Computed values

Calculations on Rb2TiIBr5 in I4mm with r2SCAN+rVV10 shifted to the HSE06 gap yield a long-wavelength refractive index of 2.10, a high-frequency relative permittivity of 4.40, a refractive index at a wavelength of 589 nm of 2.44, a birefringence in the long-wavelength limit of 0.027, a birefringence Δn at 589 nm of 0.137 and a threshold energy for direct absorption of 1 per micrometer of 2.18 eV.

Calculations on orthorhombic chromium(III) nitride in Cmcm, No. 63 with r2SCAN shifted to the HSE06 gap yield a long-wavelength refractive index of 3.59, a high-frequency relative permittivity of 12.9, a refractive index at a wavelength of 589 nm of 4.22, a birefringence in the long-wavelength limit of 0.647, a birefringence Δn at 589 nm of 1.124 and a threshold energy for direct absorption of 1 per micrometer of 2.52 eV. Measurements on CrN (Fm-3m) find a refractive index of 1.6 (film, at 248 nm) and an electronic permittivity of 15 (film, 300 K, far-infrared ellipsometry).

Calculations on CeFe2F8 in Cm with r2SCAN+U shifted to the HSE06 gap yield a long-wavelength refractive index of 1.71, a high-frequency relative permittivity of 2.94, a refractive index at a wavelength of 589 nm of 1.32, a birefringence in the long-wavelength limit of 0.136, a birefringence Δn at 589 nm of 0.410 and a threshold energy for direct absorption of 1 per micrometer of 1.66 eV.

With r2SCAN+rVV10 shifted to the HSE06 gap, we obtain for monoclinic C2H3N5O2 in P21/c, No. 14 a long-wavelength refractive index of 1.73, a high-frequency relative permittivity of 2.98, a refractive index at a wavelength of 589 nm of 1.76, a birefringence in the long-wavelength limit of 0.250, a birefringence Δn at 589 nm of 0.278 and a constringence of 27.